Simulation summary

YAgSe2 (C2/m), +1% biaxial strain in the (010) plane, other dimensions held by LAK → theoretical E_gap 2.29 eV
CoSiSr (P4/nmm) by DFT-PBEsol → lowest ω_opt(Γ) (< 0 if imaginary) 94.91 1/cm
EuO6Pa2 (P-3m1) by DFT-r2SCAN → saturation magnetization 0.66 T, spin polarization of the density of states at the Fermi level 95 %
As2Mg2O8Sr (P-1) by DFT-r2SCAN → As 4s PDOS per atom integrated over occupied states 0.5, occupied As 4s band centre relative to the VBM -7.90 eV, As 4p PDOS per atom integrated over occupied states 1.2, occupied As 4p band centre relative to the VBM -4.38 eV, O 2p PDOS per atom integrated over occupied states 5.1, occupied O 2p band centre relative to the VBM -2.09 eV
GaSnSe2 (I4/mcm) by r²SCAN+rVV10 → Sn 5p-band center vs. E_F (occupied states) -4.06 eV, Se 4p PDOS per atom integrated over occupied states 4.4, Se 4p-band center vs. E_F (occupied states) -4.66 eV
La2PPd6Sb (Pmmn) by DFT-r2SCAN → electronic density of states N(E_F) with SO coupling 0.38 per eV per atom
Br2Fe2I6Ni (P-3) by r²SCAN+U+rVV10 → energy above the convex hull 151 meV per atom, crystal density 4.43 g/cc, formation energy per atom including spin-orbit coupling -0.263 eV atom⁻¹
C5H4CaN2O5 (P21/c) by r²SCAN+rVV10 → elastic modulus c44 40.4 GPa, elastic modulus c55 13.0 GPa, elastic modulus c66 16.0 GPa, elastic modulus c15 -3.2 GPa, elastic modulus c25 8.1 GPa, elastic modulus c35 9.6 GPa
Mo2Zn9Ga3 (P-3m1) by DFT-r2SCAN → mean Bader atomic volume of molybdenum 16.5 Å^3, mean Bader atomic volume of zinc 15.3 Å^3, mean Bader atomic volume of gallium 16.8 Å^3
Ag2NiS6Ti2 (P-31m) by DFT-HSE06 → theoretical direct band gap 1.51 eV
Br6NbV (P-31m) by r²SCAN+SOC → magnetic moment per atom 0.25 μB/atom
Mo(110) in contact with Sr-terminated SrZrO3(010) by r²SCAN+rVV10 → interfacial separation 2.43 Å
FeAl3Si2 (Pbcn) by DFT-r2SCAN → plasma frequency along the a axis 2.2 eV, b-axis plasma energy 2.1 eV, plasma energy along the c axis 3.6 eV
PdTi4 (I4/mmm) by DFT-r2SCAN → bulk modulus K 126 GPa
TcZr (Pm-3m) by DFT-r2SCAN → elastic shear modulus 70 GPa, elastic modulus (E) 186 GPa
AsBiIr2Ti2 (Pm), Se substitutional on As (SeAs), 1b site (0.62, 0.5, 0.39) by r²SCAN with HSE06 band edges (remark: further charges may be stable) → number of unpaired spins in charge state +1 0.00, number of unpaired spins in charge state 0 1
copper(II) metavanadate (CuV2O6) (P-1), -0.5% strain applied along the [001] axis by DFT-PBEsol → maximum site-projected spin moment 0.561 μ_B, energy difference ΔE with respect to the unstrained lattice 0.064 meV per atom, uniaxial stress (+ tensile, − compressive) -0.307 GPa; vs expt.: unstrained CuV2O6 (triclinic, P-1): ordered moment = 0.72 μB (for Cu, 0 K, powder neutron diffraction with NMR extrapolation)
InGaPSb (P3m1) by MACE-MPA-0 (machine-learned potential) → V/N 28.2 Å^3/atom
GeNb (P213) by DFT-r2SCAN → real part of the dielectric function at 633 nm 4.2, Im(ε) at 633 nm 22
Cu3O5Sr2 (Cmmm) by SOGGA → average DOS within approximately ±0.4 eV of the Fermi level 0.274 states/eV per atom
VAlO3 (P21/m), (100) surface, 9.8 Å film by r²SCAN+D3(BJ) (remark: not the ground state) → theoretical E_gap 0.86 eV
zinc carbodiimide (ZnCN2) (I-4m2) by B3LYP → magnetic moment per atom 0.00 μB/atom
Mn6NdSn6 (Immm) by DFT-r2SCAN → M_tot (excl. 4f) 2.24 μB per formula unit, non-4f contribution to the magnetisation 0.10 T, P(E_F) in % without 4f magnetic moments -8
Ga3Pd2Sr (Cmcm) by DFT-r2SCAN → crystal density 7.35 g/cc, formation energy ΔE_cp relative to the most competing phases 28 meV per atom, cohesive energy 3.77 eV atom⁻¹, density of states at the Fermi energy 0.43 per eV per atom
P-4m2 InGaSb2(001) [zincblende (100)] on I-42d CdSnAs2(100), fit 3 by r²SCAN+rVV10 → closest atomic contact across the interface 2.43 Å
FeAsSe (P21/c) by DFT-r2SCAN → Pugh's ductility index (B/G) 1.22, longitudinal wave velocity 6.21 km/s, shear sound velocity 3.89 km/s, mean sound velocity v_m 4.28 km/s, Debye temperature 509 K, κ_min 1.2 W/(m K)
CaK5P4Ta (Cc) by DFT-HSE06 → theoretical E_gap 2.05 eV
O12P4RbYb (P21/c) by DFT-r2SCAN → absolute energy difference between the majority- and minority-spin VBMs 0.21 eV
GeHfNb (I4/mmm) by DFT-r2SCAN → theoretical E_gap 0.00 eV
AlCrO8Pt2 (Immm) by DFT-r2SCAN → Pt 5d PDOS per atom integrated over occupied states 7.4, Pt 5d-band center vs. E_F (occupied states) -4.59 eV, Al 3p PDOS per atom integrated over occupied states 0.6, Al 3p-band center vs. E_F (occupied states) -5.26 eV, Cr 3d PDOS per atom integrated over occupied states 4.0, Cr 3d-band center vs. E_F (occupied states) -3.28 eV
HfK3Np3S8 (R-3m) by r²SCAN+rVV10 → abs(C_Q) for Hf 141 MHz, max. NQR freq. (Hf) 30.2 MHz
MgPd4Zn5 (P4/mmm) by DFT-r2SCAN → CIELAB lightness L* 86, CIE 1976 a* coordinate -1, CIELAB yellow-blue coordinate b* 12, CIELAB chroma C* 12